Task: estimate the DFT-r2SCAN result for amorphous Hf71Al19Zr10 oxynitride with 22% N (remark: a learned potential made the glass).
Answer: static k value 20.207

Task: estimate the DFT-r2SCAN result for a dilute S impurity in Ti5MoN6 (space group C2/m, No. 12) (remark: it replaces N; with a chemical potential of -1.09 eV for the replaced atom).
Answer: ΔH_sol (elemental solute reference) 1.46 eV

Task: estimate the DFT-r2SCAN result for CsSr(N3)3 (space group C2/c, No. 15).
Answer: cV(298 K) 0.553 kJ/(kg K)

Q: What does DD-r2SCANH with spin-orbit coupling give for HfZr2TiO8 (space group P21, No. 4)?
A: The calculated bandgap is 4.57 eV.

Task: estimate the DFT-PBEsol result for V2Fe3Co (space group P63/mmc, No. 194).
Answer: ρ_calc 8.183 g/cm³, avg. NN distance rNN 2.366 Å, cell parameter a 4.530 Å, unit cell dimension c 7.498 Å and average distance from the V site to its 16 nearest neighbors 2.695 Å

Task: estimate the DFT-PBEsol result for MnCo3 (space group P63/mmc, No. 194) (-1% biaxial strain parallel to (0001)).
Answer: density of states within about 0.2 eV of the Fermi energy 1.552 states/eV per atom, largest single-site spin moment (m_max) 0.501 Bohr magnetons, ΔE vs. the undeformed cell 3.593 meV/atom and average in-plane normal stress (+ tensile, − compressive) -6.396 GPa
When unstrained Co0.75Mn0.25 (alloy, Fm-3m) is measured, the ordered moment is 0.6 μB (for Co, average moment).

Task: estimate the DFT-r2SCAN result for FeRuRhGe (space group F-43m, No. 216).
Answer: ε2^inter(0.5 eV) 8.5, ε2^inter(0.75 eV) 12, ε2^inter(1 eV) 16, ε2^inter(1.25 eV) 15, ε2^inter(1.5 eV) 19 and ε2^inter(2 eV) 28

Q: What does r2SCAN+U give for CoPt2O6 (space group P-31m) (at 300 K)?
A: The ω at 50% κph accumulation (100 nm grains) is 108 cm⁻¹ and the ω at 90% κph accumulation (100 nm grains) is 216 cm⁻¹.